DFT results

Formula; Space group; System; Method; Remark; Result; experiment
MnPt2; Cmcm; -; r2SCAN meta-GGA; -; "elastic constant C11 260 GPa; elastic constant C12 169 GPa; elastic constant C13 170 GPa; elastic constant C22 270 GPa; elastic constant C23 159 GPa; elastic constant C33 290 GPa"; -
Ta₃Ru₅; #55; -; r2SCAN meta-GGA; -; "volume-normalized absorption cross section of a small nanosphere in water (400–700 nm) 6.3 μm²/μm³; volume-normalized absorption cross section of a small nanosphere in water (700–1350 nm) 3.8 μm²/μm³"; -
RbLi₂YCl₆; #148; at 2 gigapascals; SG4; -; calculated minimum direct band gap 5.396 eV; -
Na2S2O5; P21/m; -; r2SCAN meta-GGA; -; average volume per atom 14 Å³ per atom; Na2S2O5 (P21/c): volume = 14.71 Å³/atom (153 K, diffraction)
Sc₃MnIn₃Ge₂; #189; -; r2SCAN with spin–orbit coupling; -; "Sc orbital magnetic moment (spin quantization axis along c) -0.003 μ_B; m_orb(Sc) for M ∥ a 0.000 μ_B"; -
K₃AuGe₄; #59; -; HSE06 with spin–orbit coupling; -; "relaxation-time-normalized electrical conductivity of the undoped crystal parallel to the a axis at 600 K 0.00014 ×10¹⁸ per Ω m s; relaxation-time-normalized electrical conductivity of the undoped crystal parallel to the a axis at 900 K 0.0084 ×10¹⁸ per Ω m s; relaxation-time-normalized electrical conductivity of the undoped crystal parallel to the b axis at 600 K 5.2e-05 ×10¹⁸ per Ω m s; relaxation-time-normalized electrical conductivity of the undoped crystal parallel to the b axis at 900 K 0.0034 ×10¹⁸ per Ω m s; c-axis electrical conductivity per relaxation time σ/τ of the undoped material at 600 K 0.00047 ×10¹⁸ per Ω m s; c-axis electrical conductivity per relaxation time σ/τ of the undoped material at 900 K 0.034 ×10¹⁸ per Ω m s"; -
KYGeCl₆; #163; -; r2SCAN+rVV10; -; "G 6.6 GPa; Young's modulus (Y) 17.8 GPa; Poisson ratio (ν) 0.34; theoretical density 2.56 g/cm^3; K 16.2 GPa; universal elastic anisotropy index 1.9"; -
SrAl₄O₇ (strontium dialuminate); #15; Li incorporated on the Sr sublattice, defect formation energy minimized over growth conditions; r2SCAN with HSE06 band edges; further charges may be stable; "formation energy at the VBM for charge state 0 2.64 eV; formation energy at the VBM for charge state -1 4.31 eV"; -